Computed values

Crystal  Space group  System  Method  Remark  Result  measured
C2H2N2S2  Pbca  pressurized to 1.5 GPa  r²SCAN+D3(BJ)  -  lattice constant a 7.686 Å; lattice constant b 12.78 Å; lattice constant c 8.356 Å; density 1.913 g/cm³; mean distance to the nearest neighbour 1.284 Å; shortest distance from H to its first shell of neighbours 1.042 Å  C2H2N2S2 (Pbca): a = 8.249 Å (single crystal, 296 K, single-crystal diffraction, on the paper's own axes)
cubic CdF3K  Pm-3m  -  GGA-PBEsol  -  lattice constant a 4.380 Å; density 4.120 g/cm³; mean distance to the nearest neighbour 2.371 Å  -
InSb2Se4Br  C2/m  -  HSE06+D3  -  lattice constant a 20.433 Å; lattice constant b 3.955 Å; lattice constant c 11.713 Å; cell angle β 118.20 degrees  a = 20.772, b = 4.002, c = 11.939 Å (293 K, X-ray diffraction, on the paper's own axes)
Ba-I  -  -  HSE06+D3  -  lattice constant a 4.949 Å  a = 5.02 Å (bcc)
B2Ta3  P4/mbm  -4.5% (110) biaxial strain  r²SCAN  -  lattice constant a 6.152 Å; lattice constant c 3.145 Å; density 15.80 g/cm³; mean distance to the nearest neighbour 2.203 Å; shortest distance from B to its first shell of neighbours 1.806 Å; longest distance from B to its first shell of neighbours 1.970 Å  unstrained B2Ta3 (P4/mbm): density 15 g/cm³ (X-ray); unstrained B2Ta3 (tetragonal, U3Si2 type, P4/mbm): a = 6.184, c = 3.286 Å
KBiSTe  R3m  P substituting for Te, 1 in 7  r²SCAN  -  lattice constant a 4.312 Å; lattice constant c 23.56 Å; mean distance from the doped site to its 3 nearest neighbours 2.732 Å; change in volume per atom -1.101 %  -
Pb2BO3Br  P321  -  r²SCAN  -  lattice constant a 4.996 Å; lattice constant c 6.767 Å; density 6.279 g/cm³; mean distance to the nearest neighbour 1.934 Å  a = 4.96, c = 6.733 Å
C19H15NO6S4  P-1  -  rVV10  -  lattice constant a 8.533 Å; lattice constant b 9.041 Å; lattice constant c 14.03 Å; density 1.641 g/cm³; mean distance to the nearest neighbour 1.246 Å; shortest distance from N to its first shell of neighbours 1.407 Å  a = 8.796, b = 9.291, c = 13.986 Å (single crystal, 300 K, single-crystal X-ray diffraction, on the paper's own axes)
Al3CoRu2  Fmmm  gallium at the aluminum position (next to 2 Co and 6 Ru), 1 out of 12  r²SCAN  -  lattice constant a 5.860 Å; lattice constant b 5.861 Å; lattice constant c 17.72 Å; mean distance from the doped site to its 8 nearest neighbours 2.550 Å; change in volume per atom 0.132 %  -
Ge3V5  P63/mcm  -  r²SCAN  doubtful  lattice constant a 7.262 Å; lattice constant c 4.945 Å; density 6.949 g/cm³; mean distance to the nearest neighbour 2.479 Å; shortest distance from Ge to its first shell of neighbours 2.481 Å; longest distance from Ge to its first shell of neighbours 2.951 Å  a = 7.273, c = 4.958 Å (D8_8 type, hot-pressed specimen with 40 at-% Ge, X-ray diffraction)
Co3S4  Fd-3m  -  RPBE  -  lattice constant a 9.455 Å  a = 9.41 Å (linnaeite, spinel type)
4H-SZn  -  pressurized to 5 GPa  r²SCAN  -  lattice constant a 3.734 Å; lattice constant c 12.24 Å; density 4.377 g/cm³; mean distance to the nearest neighbour 2.288 Å; shortest distance from S to its first shell of neighbours 2.286 Å; longest distance from S to its first shell of neighbours 2.292 Å  SZn (4H, P63mc) at ambient pressure: a = 3.82, c = 12.48 Å; SZn (phase not stated) at ambient pressure: density 3980 kg/m³ (298 K)
Ge2SiSn  Pmm2  -  r²SCAN  -  lattice constant a 4.120 Å; lattice constant b 8.262 Å; lattice constant c 11.68 Å  -
HfTiPd6  P4/mmm  -  r²SCAN  -  lattice constant a 3.941 Å; lattice constant c 15.73 Å; density 11.76 g/cm³; mean distance to the nearest neighbour 2.764 Å  -
Cr3Rh4  I4/mmm  +3% (001) biaxial strain  r²SCAN  -  lattice constant a 2.718 Å; lattice constant c 24.97 Å; density 10.22 g/cm³; mean distance to the nearest neighbour 2.538 Å; shortest distance from Rh to its first shell of neighbours 2.527 Å; longest distance from Rh to its first shell of neighbours 2.811 Å  -
Ni2SnZr  P63/mmc  -  r²SCAN  -  lattice constant a 4.247 Å; lattice constant c 8.115 Å; density 8.578 g/cm³; mean distance to the nearest neighbour 2.611 Å; shortest distance between two atoms 2.560 Å  Ni2SnZr (MnCu2Al type (Heusler), Fm-3m): density 8.82 g/cm³ (X-ray density, X-ray powder diffraction)
Au6Bi3SbSn2  Amm2  ε_[001] = -1.6%, uniaxial  r²SCAN  -  lattice constant a 5.807 Å; lattice constant b 5.802 Å; lattice constant c 17.21 Å; density 12.41 g/cm³; mean distance to the nearest neighbour 2.823 Å; shortest distance from Bi to its first shell of neighbours 2.853 Å  -
Ba2STe  P4/mmm  -  HSE06  -  lattice constant a 4.778 Å; lattice constant c 6.765 Å; density 4.670 g/cm³; mean distance to the nearest neighbour 3.379 Å  -
SSc4Zr  C2/c  pressurized to 0.5 GPa  r²SCAN  -  lattice constant a 15.20 Å; lattice constant b 5.913 Å; lattice constant c 6.353 Å; density 3.659 g/cm³; mean distance to the nearest neighbour 2.616 Å; shortest distance from S to its first shell of neighbours 2.474 Å  -
FeK2O6Ru  R3m  ε_[0001] = -1%, uniaxial  r²SCAN  -  lattice constant a 5.226 Å; lattice constant c 17.07 Å; density 4.086 g/cm³; mean distance to the nearest neighbour 2.066 Å; shortest distance from Fe to its first shell of neighbours 1.877 Å; longest distance from Fe to its first shell of neighbours 1.880 Å  -
rock-salt EuO  -  -  r²SCAN+D4  -  lattice constant a 5.034 Å  a = 5.16 Å (B1 (NaCl))
P5Sb  Cm  -1.5% (001) biaxial strain  r²SCAN+D3(BJ)  -  lattice constant a 12.94 Å; lattice constant b 3.434 Å; lattice constant c 5.627 Å; density 3.819 g/cm³; mean distance to the nearest neighbour 2.285 Å; shortest distance from Sb to its first shell of neighbours 2.518 Å  -
monoclinic Cu2GeS3  -  -  HSE06  -  lattice constant a 6.464 Å; lattice constant b 11.34 Å; lattice constant c 6.443 Å; density 4.388 g/cm³; mean distance to the nearest neighbour 2.246 Å; β of the conventional cell 108.6 °  a = 6.449, b = 11.319, c = 6.428 Å (on the paper's own axes), density 4.413 g/cm³ (monoclinic, calculated from X-ray cell)
CaF6Rh  R-3  antimony at the calcium position, 1 out of 4  r²SCAN  -  lattice constant a 5.245 Å; lattice constant c 14.66 Å; mean distance from the doped site to its 6 nearest neighbours 2.189 Å; change in volume per atom 0.116 %  -